{"compound": "BiCdKCl6(11-20) slab", "space_group": "P312", "system": "film thickness 3.5 Å", "method": "r2SCAN meta-GGA", "surface IP [eV]": 7.29}
{"compound": "YInO3", "space_group": "Pnma", "system": "(001) surface, ending in O over 2 O and Y, from the bulk band edges", "method": "r2SCAN meta-GGA", "surface IP [eV]": 5.79}
{"compound": "Co3Sb4O6F6(10-11) slab", "space_group": "R3", "system": "terminated by F (out of OF), with F beneath, from the bulk band edges", "method": "r2SCAN+U", "surface IP [eV]": 6.68}
{"compound": "Zn3HgSSe3(010) slab", "space_group": "Cm", "system": "film thickness 4.0 Å", "method": "DFT-LDA", "surface IP [eV]": 5.98}
{"compound": "Zn2CaF6(11-20) slab", "space_group": "P-31m", "system": "terminated by 2 F, with F beneath, from the bulk band edges", "method": "r2SCAN meta-GGA", "surface IP [eV]": 8.69}
{"compound": "AlInCu2SeS3(100) slab", "space_group": "P1", "system": "S-terminated, with Al beneath, from the bulk band edges", "method": "HSE06 hybrid DFT", "surface IP [eV]": 6.10}
{"compound": "MgB2S4O16", "space_group": "C2/c", "system": "(20-1) surface, ending in 2 O over O, from the bulk band edges", "method": "HSE06 hybrid DFT", "surface IP [eV]": 10.99}
{"compound": "BiAg2Cl2F3(001) slab", "space_group": "P-1", "method": "r2SCAN meta-GGA", "surface IP [eV]": 6.35}
{"compound": "CuY2LiSe4(001) slab", "space_group": "P2/m", "method": "r2SCAN meta-GGA", "surface IP [eV]": 5.46}
{"compound": "CoLaB3O7(021) slab", "space_group": "Cmme", "system": "O-terminated, with 2 Co beneath, from the bulk band edges", "method": "r2SCAN+U", "surface IP [eV]": 5.78}
{"compound": "Ba2Ge2Te5(100) slab", "space_group": "Pna2_1", "system": "terminated by 2 Te, with Ba beneath, from the bulk band edges", "method": "HSE06 hybrid DFT", "surface IP [eV]": 4.60}
{"compound": "3R-AgScO2(11-20) slab", "system": "film thickness 6.4 Å", "method": "MGGAC", "surface IP [eV]": 5.12}
{"compound": "sarabauite CaSb10O10S6(10-1) slab", "system": "Sb-terminated, with S beneath, from the bulk band edges", "method": "HSE06 hybrid DFT", "surface IP [eV]": 5.40}
{"compound": "Ba3SrO4", "space_group": "Cmmm", "system": "(010) surface, ending in BaSrO2 over Ba2O2, from the bulk band edges", "method": "HSE06 hybrid DFT", "surface IP [eV]": 4.06}
{"compound": "Sr6BiFe(BO3)6", "space_group": "R-3", "system": "(31-42) surface, ending in 2 O over O, from the bulk band edges", "method": "HSE06 hybrid DFT", "surface IP [eV]": 5.99}
{"compound": "lithium arsenide (Li3As)", "space_group": "P6_3/mmc", "system": "(10-11) facet, Li-terminated, with 2 Li beneath, from the bulk band edges", "method": "HSE06 hybrid DFT", "surface IP [eV]": 3.21}
{"compound": "zinc blende ZnS(110) slab", "space_group": "F-43m", "method": "r2SCAN meta-GGA", "surface IP [eV]": 6.31, "experiment": "surface ionisation energy = 7.5 eV ((110) face, photoemission)"}
{"compound": "VTiO3(10-11) slab", "space_group": "R-3", "system": "O-terminated, with V beneath, from the bulk band edges", "method": "r2SCAN+U", "surface IP [eV]": 3.89}
{"compound": "La2NCl3", "space_group": "Ibam", "system": "(010) surface, ending in Cl over La, from the bulk band edges", "method": "r2SCAN meta-GGA", "surface IP [eV]": 6.44}
{"compound": "ZrSnSe4", "system": "sheet, +1% biaxial strain in its plane", "method": "r2SCAN meta-GGA", "IP [eV]": 6.26}
{"compound": "Ga2InNa3O6(131) slab", "space_group": "C2/m", "method": "r2SCAN+rVV10", "surface IP [eV]": 5.29}
{"compound": "ZnNbO3F", "space_group": "C2/m", "system": "(100) surface, ending in O over Zn, from the bulk band edges", "method": "HSE06 hybrid DFT", "surface IP [eV]": 8.32}
{"compound": "ordered GaAs0.75P0.25(100) slab", "space_group": "P-43m", "system": "terminated by half a plane of Ga, with AsP beneath, from the bulk band edges", "method": "r2SCAN meta-GGA", "surface IP [eV]": 4.87}
{"compound": "SnHgAg2Te2Se2(001) slab", "space_group": "C2", "system": "terminated by half a plane of Hg, with Te beneath, from the bulk band edges", "method": "HSE06 hybrid DFT", "surface IP [eV]": 5.42}
{"compound": "HfSeTe", "space_group": "P-3m1", "system": "2D slab, N = 2 layers", "method": "r2SCAN+rVV10", "surface IP [eV]": 4.96}
{"compound": "orthorhombic neodymium orthoferrite(100) slab", "system": "terminated by 2 O, with Nd beneath, from the bulk band edges", "method": "r2SCAN+U", "remark": "4f levels left out", "surface IP [eV]": 6.14}
{"compound": "nickel orthosilicate olivine(110) slab", "system": "terminated by half a plane of Ni, with 2 O, SiO, O, Ni, half a plane of Ni and Ni beneath, from the bulk band edges", "method": "r2SCAN+U", "surface IP [eV]": 4.61}
{"compound": "C6H8Cl2CuN2(001) slab", "space_group": "C2/m", "system": "terminated by 2 H, with 2 H beneath, from the bulk band edges", "method": "r2SCAN+rVV10", "surface IP [eV]": 5.24}
{"compound": "MoO3", "space_group": "R3c", "system": "(11-20) surface, ending in 2 O over O, from the bulk band edges", "method": "r2SCAN meta-GGA", "surface IP [eV]": 8.97, "experiment": "MoO3 (Pnma): surface ionisation energy = 9.5 eV"}
{"compound": "C3H12Li2N6O7S", "space_group": "C2/c", "system": "(11-1) surface, ending in H3O over Li, from the bulk band edges", "method": "HSE06 hybrid DFT", "surface IP [eV]": 7.24}
{"compound": "monopotassium phosphoramidate (KPO3NH3)", "space_group": "P2_1/c", "system": "(011) facet, O-terminated, with OH beneath, from the bulk band edges", "method": "r2SCAN meta-GGA", "surface IP [eV]": 6.16}
{"compound": "sulvanite-type NbCu3Te4(100) slab", "system": "terminated by half a plane of Cu, with 2 Te beneath, from the bulk band edges", "method": "HSE06 hybrid DFT", "surface IP [eV]": 4.77}